According to mTASK, SnCoNa2I6 (R3, no. 146) has a maximum site-projected spin moment of 2.618 μ_B.

At the AM05 level, a neutral In vacancy (site 2 of 5) in ordered In0.625Al0.375P0.875As0.125 (R3m, no. 160) (periodic cell with 64 atoms) shows a maximum site-projected spin moment of 0.270 μ_B.

According to MS-B86bl, FeAc2N3 (Immm, no. 71) has a maximum site-projected spin moment of 2.433 μ_B.

According to DFT-r2SCAN, PuNaCO5 (P63/mmc, no. 194) has a maximum site-projected spin moment of 2.414 μ_B.

According to DFT-HSE06, Al5NiPt2Co2 (Amm2, no. 38) (uniaxially strained by -1.2% along [010]) (remark: doubtful) has a maximum site-projected spin moment of 1.346 μ_B.

According to DFT-HSE06, Na2CoSe2 (Ibam) (spins parallel) has a maximum site-projected spin moment of 2.461 μ_B.

At the DFT-PBEsol level, Mn-site Tc in MnNaRb2O4 (P21/m, no. 11) (1 of 4 replaced) shows a maximum site-projected spin moment of 1.435 μ_B.

According to DFT-HSE06, L12 Fe3Pt has a maximum site-projected spin moment of 3.321 μ_B. When it is measured, the ordered moment is 2.7 μB (ordered fcc, for Fe).

According to DFT-HSE06, RuFeLaBaO6 (P-42c, no. 112) (remark: doubtful) has a maximum site-projected spin moment of 4.192 μ_B.

According to HISS, the (001) surface of PaCl4 (I41/amd) (11.2 Å film) has a maximum site-projected spin moment of 0.916 μ_B.

At the MS1 level, chromium silicon telluride (R-3, no. 148) (uniaxially strained by +2.4% along [1-100], zero transverse strain) shows a maximum site-projected spin moment of 3.155 μ_B. When unstrained CrSiTe3 (rhombohedral van der Waals layered, R-3) is measured, the ordered moment is 2.8 μB (single crystal, for Cr, 2 K, isothermal magnetization).

At the DFT-HSE06 level, ordered Sr0.5Ca0.5RuO3 (P4/mmm, no. 123) (cell parameters taken from SrCaSn2O6) shows a maximum site-projected spin moment of 1.656 μ_B.

At the DFT-HSE06 level, VSnO4 (I41md) (spins parallel) shows a maximum site-projected spin moment of 1.012 μ_B.

At the BEEF-vdW level, Mn6Co3MgO16 (P3m1, no. 156) (remark: not the ground state) shows a maximum site-projected spin moment of 2.715 μ_B and a formation energy referenced to the P63mc phases of Mg2Mn3O8 and Co2Mn3O8 of -2.652 meV per atom.

At the DFT-r2SCAN level, calcite-type nickel carbonate (remark: not the ground state) shows a maximum site-projected spin moment of 1.704 μ_B. As measured, it has an ordered moment of 1.9 μB (for Ni, at 4.5 K, by neutron diffraction, on a powder).

According to DFT-HSE06, VHfO4 (C2/m, no. 12) (biaxially strained by +1.6% in the (001) plane) has a maximum site-projected spin moment of 1.016 μ_B, a total energy per atom referenced to zero strain of 6.032 meV per atom and a mean in-plane stress (negative in compression) of 4.852 GPa.